Calculated properties

According to r2SCAN, Mg2Cu7Al12 (P-6) has a bulk modulus B_0 of 85 GPa. According to r2SCAN, ScTi4Se8 (C2) has a bulk modulus B_0 of 54 GPa. According to r2SCAN, Ca2PdSi2 (C2/m) has a bulk modulus B_0 of 74 GPa. According to r2SCAN, Sr3MgIr2O9 (P-3m1) has a bulk modulus B_0 of 159 GPa. At the r²SCAN+rVV10 level, Y4Ag2Sb (I-42d) shows a bulk modulus B_0 of 64 GPa. According to r2SCAN, Sc10Si3As3 (P-62m) has a bulk modulus B_0 of 94 GPa. According to r2SCAN, MgPtIn (F-43m) has a bulk modulus B_0 of 93 GPa. According to SevenNet-l3i5+D3(BJ) (machine-learned potential), K2CaI2Br2 (Cm) has a bulk modulus B_0 of 15 GPa. According to r2SCAN, Mg2Pd8Pt3 (P-1) has a bulk modulus B_0 of 176 GPa. According to MACE-MPA-0 (machine-learned potential), Ag2Ti2HfS6 (P-31m) has a bulk modulus B_0 of 70 GPa. At the PET-MAD-S 1.6 (machine-learned potential) level, HfZrCN (Pmn2_1) shows a bulk modulus B_0 of 219 GPa. According to r²SCAN+rVV10, Al2CS (I-42d) has a bulk modulus B_0 of 123 GPa. At the r2SCAN level, MgZr2Zn2 (P4/mbm) shows a bulk modulus B_0 of 97 GPa. At the r²SCAN+rVV10 level, P-phase Cu2MoS4 shows a bulk modulus B_0 of 30 GPa. At the PBEsol level, W2N (P6_3/mmc) shows a bulk modulus B_0 of 377 GPa. According to PBEsol, D019 Ti3Al has a bulk modulus B_0 of 122 GPa. Measurements on Ti3Al (P63/mmc) find a bulk modulus of 113 GPa. At the PET-OMat-S (machine-learned potential) level, Pt9Al2Sn (P-3m1) shows a bulk modulus B_0 of 202 GPa. According to r2SCAN, HfTa5C3 (P31m) has a bulk modulus B_0 of 250 GPa. At the r²SCAN+rVV10 level, InSn2Te3 (P-3m1) shows a bulk modulus B_0 of 47 GPa. At the r2SCAN level, Ti7W6O30 (P3) shows a bulk modulus B_0 of 91 GPa. According to r2SCAN, PtSc6S4 (Cmcm) has a bulk modulus B_0 of 102 GPa. At the r²SCAN+rVV10 level, CsRbSe3 (Cmc21) shows a bulk modulus B_0 of 17 GPa. According to r2SCAN, Y8RhPt5 (I-4) has a bulk modulus B_0 of 88 GPa. According to r2SCAN, Sc3RhGa3Ge2 (P-62m) has a bulk modulus B_0 of 111 GPa.